{"formula": "monoclinic silicon carbide", "sg": "C2/m, no. 12", "case": "uniaxial strain ε = -2.4% along [100]", "xc": "PBE0", "energy relative to the unstrained cell [meV/atom]": 8.790, "uniaxial stress, positive in tension [GPa]": -11.00}
{"formula": "rhombohedral Mg4Pd3", "sg": "R-3, no. 148", "xc": "DFT-r2SCAN", "reflectance (450 nm) [%]": 47, "reflectance (550 nm) [%]": 66, "reflectance (633 nm) [%]": 80, "reflectance (650 nm) [%]": 83}
{"formula": "tetragonal BaIr8P4", "sg": "I4/m, no. 87", "case": "(110) facet, 14.6-Å-thick slab", "xc": "HSEsol", "remark": "doubtful: it includes the strain energy of another functional's geometry", "surface energy [J/m²]": 2.2}
{"formula": "orthorhombic KCrF4", "sg": "Cmcm, no. 63", "xc": "r²SCAN+U", "electron density of states mass [m_e]": 3.4, "effective density of conduction states at 300 K [per cm³]": 1.6e+20, "distance to the next conduction band of its spin [eV]": 0.23, "hole density of states mass [m_e]": 39, "effective density of valence states at 300 K [per cm³]": 6.1e+21, "distance to the next valence band of its spin [eV]": 0.00}
{"formula": "tetragonal Co5Cu2Ti7", "sg": "P4/mmm, no. 123", "xc": "DFT-r2SCAN", "calculated band gap [eV]": 0.0}
{"formula": "Mn3Pt7Au2", "sg": "C2221", "case": "(110) surface", "xc": "DFT-r2SCAN", "work function [eV]": 5.1}
{"formula": "monoclinic ZrO2", "sg": "P21/c", "case": "Hf on Zr's site next to Si on Zr's site", "xc": "DFT-r2SCAN", "remark": "some electrons of Hf_Zr–Si_Zr(-2) may be the host's own; some electrons of Si_Zr(-2) may be the host's own", "binding energy (positive if they attract) (Hf_Zr(0) + Si_Zr(-2) → Hf_Zr–Si_Zr(-2)) [eV]": 0.02}
{"formula": "monoclinic Mo2OF8", "sg": "C2/m, no. 12", "xc": "vdW-DF-C09", "volume [Å³ per atom]": 15}
{"formula": "cubic NbCoCu4", "sg": "F-43m, no. 216", "xc": "DFT-r2SCAN", "density of states within about 0.2 eV of the Fermi level [states/eV per atom]": 0.379}
{"formula": "triclinic C13H13F3O2", "sg": "P-1, no. 2", "xc": "r²SCAN+rVV10", "elastic constant (C11) [GPa]": 23.6, "elastic constant (C12) [GPa]": 4.2, "elastic constant (C13) [GPa]": 7.6, "elastic constant (C22) [GPa]": 36.7, "elastic constant (C23) [GPa]": 6.7, "elastic constant (C33) [GPa]": 18.4}
{"formula": "tetragonal Ti2PdIn", "sg": "P4/mmm, no. 123", "xc": "DFT-r2SCAN", "quadrupole coupling size (Pd) [MHz]": 96.0, "highest NQR line (Pd) [MHz]": 28.8, "field gradient Vzz (In) [×10²¹ V/m²]": -12.9, "field gradient's asymmetry (In)": 0.00, "quadrupole coupling size (In) [MHz]": 241, "highest NQR line (In) [MHz]": 40.2}
{"formula": "orthorhombic KC2As", "sg": "Cmcm, no. 63", "xc": "the RPA on formation and cohesion (on r²SCAN's orbitals)", "remark": "from grey As", "formation energy by the RPA [eV per atom]": -0.23}
{"formula": "BaInMoF6", "sg": "P-3", "xc": "r²SCAN+U", "energy above hull [meV/atom]": 111, "density [g/cm³]": 4.82}
{"formula": "YPSe4", "sg": "P-1", "xc": "HLE17", "calculated band gap [eV]": 1.5}
{"formula": "orthorhombic zinc tantalate", "sg": "Imm2, no. 44", "xc": "DFT-r2SCAN", "elastic constant (C44) [GPa]": 80.0, "elastic constant (C55) [GPa]": 77.8, "elastic constant (C66) [GPa]": 33.0}
{"formula": "monoclinic Ba5N2S2", "sg": "C2/m, no. 12", "xc": "r²SCAN+SOC", "volume [Å³ per atom]": 30}
{"formula": "hexagonal Li2IrSi3", "sg": "P63/mmc, no. 194", "xc": "DFT-r2SCAN", "remark": "metallic, and in good metals electrons carry most of the heat", "electronic thermal conductivity by Wiedemann Franz at 300 K [W/(m K)]": 23, "bulk over shear modulus": 1.59, "longitudinal sound speed [km/s]": 6.30, "transverse sound speed [km/s]": 3.69, "mean sound speed [km/s]": 4.09, "Debye temperature [K]": 504, "minimum lattice thermal conductivity [W/(m K)]": 1.3, "observed": "Debye temperature = 486 K (polycrystal, calorimetric, T^3 term of normal-state heat capacity below 7 K)"}
{"formula": "hexagonal Ba5Ru2O9Br2", "sg": "P63/mmc, no. 194", "case": "T = 300 K", "xc": "DFT-r2SCAN", "lattice thermal conductivity (a) [W/(m K)]": 1.5, "lattice thermal conductivity (b) [W/(m K)]": 1.5, "lattice thermal conductivity (c) [W/(m K)]": 0.69}
{"formula": "orthorhombic yttrium indium oxide", "sg": "Pnma, no. 62", "case": "hole-type charge carriers", "xc": "r²SCAN+SOC", "highest power factor over relaxation time (with a coefficient of at least 100 microvolt per K, 300 K) [×10¹⁰ W/(m K² s)]": 6.3}
{"formula": "monoclinic La6Sb3AsP2", "sg": "C2/m, no. 12", "xc": "r²SCAN+rVV10", "reflectance (450 nm) [%]": 37, "reflectance (550 nm) [%]": 31, "reflectance (633 nm) [%]": 33, "reflectance (650 nm) [%]": 33}
{"formula": "orthorhombic VClBr3", "sg": "Pmn21, no. 31", "case": "external pressure of 2 GPa", "xc": "r²SCAN+D3(BJ)", "volume [Å³ per atom]": 28}
{"formula": "monoclinic Pd2ZrTe3", "sg": "P21/m, no. 11", "xc": "r²SCAN+rVV10", "exfoliation energy [meV/Å²]": 26.5, "exfoliation energy [meV/atom]": 102, "layer states at Fermi level [per eV per atom]": 0.78, "layer work function [eV]": 5.21, "layer thickness between outermost nuclei [Å]": 3.97}
{"formula": "V3Ir on InGaAs2(110)", "xc": "r²SCAN with HSE06 band edges", "remark": "this method failed its lab check", "electron barrier [eV]": -0.06, "hole barrier [eV]": 0.58}
{"formula": "trigonal Cs2Sc2Sb2O7", "sg": "P-3m1, no. 164", "xc": "DFT-r2SCAN", "electrons per atom (filled shells, Cs 5p)": 5.9, "band centre from the valence band top (filled shells, Cs 5p) [eV]": -6.82, "electrons per atom (filled shells, Sc 3d)": 1.3, "band centre from the valence band top (filled shells, Sc 3d) [eV]": -1.97, "electrons per atom (filled shells, Sb 5s)": 1.4, "band centre from the valence band top (filled shells, Sb 5s) [eV]": -5.54}
{"formula": "rhombohedral cesium strontium fluoride", "sg": "R-3c, no. 167", "xc": "DFT-HSE06", "calculated band gap [eV]": 8.5}
{"formula": "orthorhombic Tc3Ge2As", "sg": "P212121, no. 19", "case": "(001) facet", "xc": "DFT-r2SCAN", "remark": "on the Tc side of (001), O next to Tc, H to Ge", "barrier to splitting adsorbed H2O in r2SCAN [eV]": 0.75}
{"formula": "monoclinic BaNiSn", "sg": "P21/c, no. 14", "xc": "DFT-r2SCAN", "electrons per atom (filled shells, Sn 5p)": 3.5, "band centre from the Fermi level (filled shells, Sn 5p) [eV]": -2.07}
{"formula": "amorphous Zr2Al2O7", "case": "Al vacancy", "xc": "DFT-HSE06", "remark": "this method missed its lab check; a learned potential made the glass; only 3 of 6 sites gave a value", "standard deviation over sites of the vertical level above valence band (charge -3 to -2) [eV]": 0.08}
{"formula": "BaWTeO5F2", "sg": "P21/c", "xc": "DFT-r2SCAN", "mean electron effective mass [electron masses]": 4.00}
{"formula": "rhombohedral YInSe2", "sg": "R-3m, no. 166", "xc": "SOGGA", "remark": "doubtful: the gap is so narrow that the bands may be inverted", "mean electron effective mass [electron masses]": 0.56}
{"formula": "ZnO", "sg": "R3m", "xc": "DFT-r2SCAN", "remark": "signs depend on the cell's orientation", "second-harmonic coefficient (d33) [pm/V]": -23.8, "second-harmonic coefficient (d31) [pm/V]": 10.1, "second-harmonic coefficient (d22) [pm/V]": -5.16}
{"formula": "trigonal CuZnSe2", "sg": "P3m1, no. 156", "xc": "DFT-r2SCAN", "nearest neighbours (Cu–Se) [Å]": 2.38, "nearest neighbours (Zn–Se) [Å]": 2.42}